Computed values

| Formula | Space group | Case | Functional | Remark | Result | expt. |
|---|---|---|---|---|---|---|
| SrC2 | P-1 | - | HSE06@PBE | - | calculated band gap E_g 3.0 eV | - |
| NiMnTi₂O₆ | R3 | - | r2SCAN+U | - | volume per atom 11 Å³ per atom | - |
| Ba₂CuSi₂O₇ | P-42₁m | 6 GPa | HSE06 | - | unit-cell parameter a 8.196 Å; c-axis length 5.154 Å; calculated density 4.858 g/cm3; mean distance to the closest neighbouring atom 1.798 Å; shortest O–X distance (X in the first shell) 1.591 Å; maximum distance from O to its first-shell neighbors 1.658 Å | Ba2CuSi2O7 (P-421m) at ambient pressure: a = 8.284, c = 5.313 Å (diffraction) |
| Hf3Pt12Al | P4/mmm | - | r2SCAN | - | reflectance at a wavelength of 450 nm 60 %; reflectance at a wavelength of 550 nm 57 %; reflectance at a wavelength of 633 nm 60 %; reflectance at a wavelength of 650 nm 60 % | - |
| Sm(HSeO₃)(SeO₃)·2H₂O | P2₁2₁2₁ | - | r2SCAN+rVV10 | - | density of states effective mass of holes 7.8 m0; N_v at room temperature 5.5e+20 cm⁻³; VB1–VB2 splitting 0.00 eV | - |
| La₈AsP₃S₄ | R-3m | - | r2SCAN+rVV10 | - | wavelength at the reflectance minimum 750 nm; reflectivity at the dip 2 % | - |
| K₂Ag₄S₃ | C2/m | - | r2SCAN+SOC | The undoped crystal's own electrons and holes change the coefficient by 10 μV/K or more up to 10¹⁹ per cm³ at 600 K and up to 10¹⁹ at 900 K, and the second set's often at heavier doping and lower temperature too. Those values hang on the gap, and on giving electrons and holes the same relaxation time. r2SCAN usually makes a gap too narrow. HSE06 gives these bands a gap of 0.88 eV | relaxation-time-normalized electrical conductivity of the undoped crystal along its most conductive axis at room temperature 0.0021 ×10¹⁸ per Ω m s; relaxation-time-normalized electrical conductivity of the undoped crystal along its most conductive axis at 600 K 0.19 ×10¹⁸ per Ω m s; relaxation-time-normalized electrical conductivity of the undoped crystal along its most conductive axis at 900 K 1.1 ×10¹⁸ per Ω m s; second-largest eigenvalue of the σ/τ tensor at zero doping and 300 K 0.00071 ×10¹⁸ per Ω m s; second-largest eigenvalue of the σ/τ tensor at zero doping and 600 K 0.073 ×10¹⁸ per Ω m s; second-largest eigenvalue of the σ/τ tensor at zero doping and 900 K 0.41 ×10¹⁸ per Ω m s | - |
| Hf₄RhZn | P4/mmm | biaxially strained by +3% in the (001) plane | HSE06 | - | softest optical mode frequency at q = 0 (negative if unstable) 55.51 1/cm | - |
| Zr₃Pd₄Sb₄ | Pm | - | r2SCAN | - | K_0 113 GPa | - |
| PdVTe₄ | Cm | - | r2SCAN+rVV10 | - | intraband plasma frequency 2.11 eV; RMS Fermi velocity 3.29 ×10⁵ m/s; interconnect figure of merit ρλ 40.1 ×10⁻¹⁶ Ω m²; lowest plasma frequency ω_p 1.65 eV; Drude plasma energy (maximum over directions) 2.44 eV; resistivity–mean free path product along the best axis 32.7 ×10⁻¹⁶ Ω m² | - |
| Mn₂FeZn | P4mm | - | r2SCAN | - | G-modulus 63.5 GPa; Young's modulus 154 GPa; Poisson coefficient 0.21; calculated density 7.06 g/cm3; modulus of hydrostatic compression 89.6 GPa; universal anisotropy index A^U 1.6 | - |
| iron(II) sulfite | R-3 | - | r2SCAN+U | - | dE_g/dP 8.3 meV/GPa; calculated derivative of the band gap with respect to ln V -0.64 eV; log-log slope of magnetic moment versus volume 0.03; modulus of hydrostatic compression 76.6 GPa | - |
| FrNaCl₂ | P4/nmm | - | HSE06 | - | calculated band gap E_g 6.0 eV | - |
| Ag2Cr2O7 | P-1 | - | the RPA on formation and cohesion (on r2SCAN's orbitals) | - | RPA formation energy -1.24 eV per atom; cohesive energy in the random-phase approximation 3.96 eV per atom | formation enthalpy = -1218 kJ/mol (298 K) |
| AgInS₂(103) [I-42d] on an AgAlSe₂(103) [I-42d] substrate, fit 4 | - | - | r2SCAN+rVV10 with dielectric-dependent hybrid r2SCAN band edges | not checked against measurements | band offset VBM(film) − VBM(substrate) 0.01 eV; band offset CBM(film) − CBM(substrate) -1.02 eV | - |
| Ca₄N₂S | Cmcm | - | r2SCAN+SOC | - | thermoelectric power of the undoped crystal parallel to the a axis at 900 K -53 μV K⁻¹; undoped thermopower at 900 K with ∇T along b -664 μV K⁻¹; undoped c-axis Seebeck coefficient at 900 K -735 μV K⁻¹ | - |